Simulation summary

Within r2SCAN+rVV10 with HSE06 band edges, S on Ge's site in orthorhombic GeS2 (space group Fdd2) (site 16b at 0.12 0.11 0.27, in the growth that favours it most) (remark: further charges may be stable) is found to have a formation energy with Fermi level at valence band top (charge +2) of -0.39 eV, a formation energy with Fermi level at valence band top (charge +1) of 0.91 eV, a formation energy with Fermi level at valence band top (charge 0) of 2.14 eV, a formation energy with Fermi level at valence band top (charge -1) of 4.34 eV and a formation energy with Fermi level at valence band top (charge -2) of 6.82 eV.
Within rVV10, NbSnPt2S8 (space group P2/m) is found to have a density of states within about 0.4 eV of the Fermi level of 0.243 states/eV per atom, a shear modulus (Hill average) of 28.16 GPa, a Young's modulus (Hill average) of 70.03 GPa and a Poisson's ratio (Hill average) of 0.243.
trigonal NaTlNpBr6 (space group P-31c) was studied in r2SCAN+U, where its formation energy equals -1.54 eV/atom.
Vac(As) in cubic VRuAs (space group F-43m) (in the growth that favours it most) was studied in r2SCAN with HSE06 band edges, where its formation energy with Fermi level at valence band top (charge +1) equals 3.24 eV.
Experiment gives HgS (P3221) at ambient pressure a volume of 23.55 Å³/atom (diffraction). Within rev-vdW-DF2, cinnabar (HgS) (space group P3221) (at 1 GPa) is found to have a volume of 23.3 Å³/atom.
monoclinic Sm2YCuO5 (space group P2_1/m) was studied in r²SCAN, where its density equals 6.59 g/cm³.
Within r2SCAN+rVV10 shifted to the HSE06 gap, monoclinic Tl3TbBi2Se6 (space group C2/m) is found to have a refractive index at 589 nm (along b) of 4.48, a refractive index at 589 nm (nearly perpendicular to the bc plane) of 4.50 and a refractive index at 589 nm (at 3° from c) of 4.70.
Within r²SCAN, a neutral Se vacancy in Cu2FeGeSe4 (space group I-42m) (Se-rich) is found to have a unrelaxed formation energy of 3.33 eV and a change of net moment of 0.0 μB.
Within r²SCAN, PbAlAtO6 (space group P312) is found to have a distance to the next valence band of 1.35 eV.
Measurements on TiBr4 (P21/c) find a density of 3.33 g/cm³ (monoclinic). Measurements on TiBr4 (Pa-3) find a cohesive energy of 3.13 eV per atom (heats of formation). Within r2SCAN+rVV10, monoclinic TiBr4 is found to have an energy above hull of 0.0 meV/atom, a cohesive energy of 3.50 eV/atom and a density of 3.59 g/cm³.
Within r²SCAN, Sc2CrInC (space group P4/mmm) is found to have a reflectance (450 nm) of 45 %, a reflectance (550 nm) of 44 %, a reflectance (633 nm) of 43 % and a reflectance (650 nm) of 43 %.
ZnBe3Se4 (space group I-42m) was studied in HSE, where its theoretical band gap equals 3.53 eV.